{"formula": "Fe3PdC", "sg": "Pm-3m", "xc": "HISS", "density of states within about 0.2 eV of the Fermi level [states/eV per atom]": 0.318, "spin polarisation near the Fermi level [%]": -73.71, "largest spin moment on one atom [μB]": 3.359}
{"formula": "ScTi4Tl5", "sg": "P4/mmm", "xc": "r²SCAN", "density of states within about 0.2 eV of the Fermi level [states/eV per atom]": 0.656, "spin polarisation near the Fermi level [%]": -24.07, "largest spin moment on one atom [μB]": 0.500}
{"formula": "AgPtPd2", "sg": "P4/mmm", "case": "at the lattice parameters of MgPtPd2", "xc": "optB88-vdW", "remark": "doubtful", "density of states within about 0.2 eV of the Fermi level [states/eV per atom]": 1.057, "mean Fermi velocity [10⁵ m/s]": 3.203}
{"formula": "RuSiO4", "sg": "Cmmm", "xc": "GGA-PBEsol", "density of states within about 0.2 eV of the Fermi level [states/eV per atom]": 0.392}
{"formula": "PtNi4Al5", "sg": "P4/mmm", "xc": "r²SCAN", "density of states within about 0.2 eV of the Fermi level [states/eV per atom]": 0.397}
{"formula": "TiNb3C2P2", "sg": "P3m1", "xc": "optPBE-vdW", "density of states within about 0.2 eV of the Fermi level [states/eV per atom]": 0.295}
{"formula": "SrPd2In", "sg": "R-3m", "xc": "r²SCAN+SOC", "density of states within about 0.2 eV of the Fermi level [states/eV per atom]": 0.472, "mean Fermi velocity [10⁵ m/s]": 7.000}
{"formula": "NbS (niobium(II) sulfide)", "sg": "P-6m2", "case": "+2% biaxial strain parallel to (10-10)", "xc": "r²SCAN", "density of states within about 0.2 eV of the Fermi level [states/eV per atom]": 0.630, "mean Fermi velocity [10⁵ m/s]": 5.652, "energy relative to the unstrained cell [meV/atom]": 13.62, "mean in-plane stress, positive in tension [GPa]": 6.870}
{"formula": "PtCo2Pd", "sg": "P4mm", "xc": "HLE17", "density of states within about 0.2 eV of the Fermi level [states/eV per atom]": 0.797, "mean Fermi velocity [10⁵ m/s]": 3.920, "spin polarisation near the Fermi level [%]": -67.48, "largest spin moment on one atom [μB]": 1.875}
{"formula": "FeB-type titanium monosilicide", "sg": "Pnma", "case": "+1.5% shear, axes [010] and [001]", "xc": "rMS-RPBEl", "density of states within about 0.2 eV of the Fermi level [states/eV per atom]": 0.292, "energy relative to the unstrained cell [meV/atom]": 0.995, "shear stress [GPa]": 1.420}
{"formula": "Mn3Ge", "sg": "Pm-3m", "xc": "GGA-PBEsol", "density of states within about 0.2 eV of the Fermi level [states/eV per atom]": 1.125, "mean Fermi velocity [10⁵ m/s]": 1.857, "spin polarisation near the Fermi level [%]": 63.16, "largest spin moment on one atom [μB]": 1.688, "observed": "Mn3Ge (P63/mmc): ordered moment = 2.5 μB (for Mn, roughly, at 100 K, by neutron diffraction, on a powder)"}
{"formula": "TiMo2Si2C5", "sg": "P3m1", "xc": "HSE", "remark": "doubtful: the k-mesh, or the interpolation on it, may be too coarse", "density of states within about 0.2 eV of the Fermi level [states/eV per atom]": 0.271}
{"formula": "Hf2CoCu3Al2", "sg": "P3m1", "case": "+1.6% strain along [11-20], no Poisson relaxation", "xc": "r²SCAN+rVV10", "density of states within about 0.2 eV of the Fermi level [states/eV per atom]": 0.486, "energy relative to the unstrained cell [meV/atom]": 3.151, "uniaxial stress, positive in tension [GPa]": 4.207}
{"formula": "Cu3AsS2Se2", "sg": "Fmm2", "case": "+2.4% biaxial strain in the (100) plane, other dimensions held", "xc": "GGA-PBEsol", "density of states within about 0.2 eV of the Fermi level [states/eV per atom]": 0.360, "energy relative to the unstrained cell [meV/atom]": 11.51, "mean in-plane stress, positive in tension [GPa]": 3.848}
{"formula": "ScNi4Cu", "sg": "F-43m", "xc": "r²SCAN", "density of states within about 0.2 eV of the Fermi level [states/eV per atom]": 1.003}
{"formula": "Ti4AlSiN2", "sg": "P-6m2", "xc": "r²SCAN+rVV10", "density of states within about 0.2 eV of the Fermi level [states/eV per atom]": 0.435}
{"formula": "L12-ordered CrPt3", "case": "-0.75% biaxial strain parallel to (001)", "xc": "WC", "density of states within about 0.2 eV of the Fermi level [states/eV per atom]": 1.220, "spin polarisation near the Fermi level [%]": 57.65, "largest spin moment on one atom [μB]": 2.673, "observed": "unstrained CrPt3 (Pm-3m): ordered moment = 2.22 μB (for Cr, 300 K, ordered alloy)"}
{"formula": "BaEu4La", "sg": "P4/mmm", "xc": "GGA-PBEsol", "density of states within about 0.2 eV of the Fermi level [states/eV per atom]": 1.772, "spin polarisation near the Fermi level [%]": 36.34, "shear modulus (Hill average) [GPa]": 9.85, "Young's modulus (Hill average) [GPa]": 24.59, "elastic constant C11 [GPa]": 36.24, "elastic constant C12 [GPa]": -0.82}
{"formula": "Pb6IrO", "sg": "P-31m", "xc": "LDA", "density of states within about 0.2 eV of the Fermi level [states/eV per atom]": 0.640}
{"formula": "D022 niobium trialuminide", "xc": "mBEEF", "density of states within about 0.2 eV of the Fermi level [states/eV per atom]": 0.133}
{"formula": "MnOsAl", "sg": "P4/nmm", "case": "uniaxially strained by -1% along [100]", "xc": "LDA (VWN)", "density of states within about 0.2 eV of the Fermi level [states/eV per atom]": 0.897}
{"formula": "TaAu3", "sg": "P4/mmm", "xc": "GGA-PBEsol", "density of states within about 0.2 eV of the Fermi level [states/eV per atom]": 0.527, "mean Fermi velocity [10⁵ m/s]": 6.735, "Drude plasma energy (mean over directions) [eV]": 6.622, "Drude plasma energy (in the basal plane) [eV]": 7.224, "Drude plasma energy (along c) [eV]": 5.214, "resistivity times mean free path, ρλ (mean over directions) [10⁻¹⁶ Ω m²]": 8.615}
{"formula": "Pd4NiAuSn2", "sg": "Pmmm", "xc": "HSE", "density of states within about 0.2 eV of the Fermi level [states/eV per atom]": 0.290}
{"formula": "Zr6RuTeSe", "sg": "P-6", "xc": "revTPSS", "density of states within about 0.2 eV of the Fermi level [states/eV per atom]": 0.788}